Calculated properties

LuCu4Ga (F-43m) | r²SCAN | magnetization M: 0.00 μ_B/atom
ThMn6Sn6 (Immm) | r2SCAN+rVV10 | site magnetic moment (max.): 3.71 μ_B | magnetization: 0.93 T | magnitude of the spin polarisation of the Fermi-level density of states: 55 % | min(E_non-FM) − E_FM: 21 meV per magnetic atom
MnFePt2 (Pmmm) | GGA-PBE (remark: not the ground state) | degree of spin polarisation around E_F: -42.64 % | highest spin moment of any atom: 3.671 μ_B
Nb2AlC MAX phase | r²SCAN | e-ph-limited resistivity at 300 K, minimised over current direction: 11.88 uOhm cm | maximum-to-minimum directional resistivity ratio: 5.05 | phonon contribution to the resistivity at 77 K (Ziman formula, r2SCAN meta-GGA): 1.56 uOhm cm | temperature coefficient of resistivity (TCR) due to electron-phonon scattering at 300 K, calculated with r2SCAN: 0.425 % per K | τ_Drude (300 K, r2SCAN): 13.3 fs | plasma energy ħω_p (r2SCAN): 4.76 eV
Li5Mn3O8 (F222) | r2SCAN+U | magnetization M: 0.62 μ_B/atom
ordered Ta0.5Nb0.5N (P4/mmm) | GGA-PBEsol | bulk resistivity × MFP, c direction: 5.082 10⁻¹⁶ Ω m²
Cs2CuSbCl6 (Fm-3m) | an optimally tuned hybrid with spin-orbit coupling | calculated VBM–CBM gap: 2.26 eV; vs expt.: Cs2CuSbCl6 (double perovskite, Fm-3m): optical gap 1.5 eV (film, 298 K, direct, UV-Vis Tauc plot)
Ba3Sn2O7 (I4/mmm) | HSEsol | formation energy from the elements: -2.46 eV/atom
CsGe2Br5 (Cm) | HSE06+D3 | volume: 32.8 Å^3/atom
Be2C (Fm-3m), ε_biax = -1.5% in the (001) plane | PET-OMat-S (machine-learned potential) | ΔE vs. the undeformed cell: 5.699 meV atom⁻¹ | mean in-plane stress σ_∥ (positive = tensile): -8.942 GPa
P2S16 (Cm) | r2SCAN+D4 | calculated density: 1.83 g cm⁻³ | energy relative to the most stable decomposition products: 152 meV atom⁻¹
TiAl3-type TaGa3 | GGA-PBEsol | calculated density: 10.52 g cm⁻³ | mean NN distance: 2.670 Å | lattice constant a: 3.776 Å | unit-cell parameter c: 8.633 Å | mean Ta-site bond distance (CN = 12): 2.802 Å; vs expt.: a = 3.796, c = 8.704 Å (D022)
KFeF4 (Cmcm) | r2SCAN linear response, Monte Carlo | linear-response Néel temperature T_N: 192 K; vs expt.: Néel temperature 137 K
Na3BO3 (P-62m) | r²SCAN | calculated density: 2.73 g cm⁻³ | energy relative to the most stable decomposition products: 47 meV atom⁻¹ | E_coh: 4.66 eV/atom
SrPtCd (P-62m), wavelength: 633, thickness: 10 | r²SCAN | plasma energy (minimum over polarisation directions): 3.97 eV | R(633 nm): 65 % | Q_LSP (−ε′/ε″) at 633 nm: 0.70 | color coordinate L*: 81 | a* value: 0.00 | CIELAB yellow-blue coordinate b*: 16
IrOsO4 (Cmmm) | r²SCAN | calculated density: 11.61 g cm⁻³ | E_coh: 5.47 eV/atom | electronic density of states at the Fermi level N(E_F): 0.187 per eV per atom
CrMo3 (Fm-3m) | GGA-PBEsol | DOS near E_F (about ±0.4 eV): 0.689 states/eV per atom | isotropic shear modulus μ (Hill approximation): 122.9 GPa | aggregate Young's modulus Y (VRH): 321.0 GPa | frequency of the highest optical mode at Γ in the computed cell: 243.0 cm-1 | ΔE_mix vs. Im-3m Cr and Im-3m Mo: 58.63 meV atom⁻¹ | polycrystalline Poisson's ratio ν (Hill average): 0.306
CdSb2O6(100) surface (P42/mnm) | r2SCAN+rVV10 | γ_surf: 1.29 J m⁻²
Mg2NiZn3 (P63/mmc) | r²SCAN | α_sol (flat surface): 28 % | Q_LSP (−ε′/ε″) at 250 nm: 1.28 | R(250 nm): 65 % | daylight transmittance at a film thickness of 10 nm: 18 %
Zr5B4Cl (P3m1) | GGA-PBE | calculated VBM–CBM gap: 0.00 eV
clausthalite (PbSe) | GGA-PBEsol | isotropic shear modulus μ (Hill approximation): 30.34 GPa | aggregate Young's modulus Y (VRH): 76.65 GPa | C11: 138.8 GPa | C12: 11.54 GPa | C44: 17.53 GPa; vs expt.: shear modulus 25.4 GPa, Young's modulus 66.9 GPa (clausthalite), C11 123.7 GPa (rock salt, 298 K), C12 19.3 GPa (300 K), C44 15.53 GPa (cubic, single crystal, 298 K)
Mg2MnCu3 (R-3m) | r²SCAN | site magnetic moment (max.): 3.90 μ_B | magnetization: 0.00 T | magnitude of the spin polarisation of the Fermi-level density of states: 0.0 % | min(E_non-FM) − E_FM: -68 meV per magnetic atom
YBiI6 (P-31m) | r²SCAN | highest Γ-point phonon frequency without LO–TO splitting: 185 cm-1 | ν (strongest Raman line): 122 cm-1 | Raman efficiency of the most intense line above 50 cm⁻¹: 1107.5 10⁻⁹ per cm and steradian | total Raman scattering efficiency above 50 cm⁻¹ (excluding LO modes): 2717.6 10⁻⁹ per cm and steradian | integrated intensity of the strongest Raman peak relative to the total above 50 cm⁻¹ (LO modes excluded): 41 %
ordered Nb0.5Ta0.5W (P4/mmm) | PET-OMat-S (machine-learned potential) | softest optical mode frequency at q = 0 (negative if unstable): 130.8 cm-1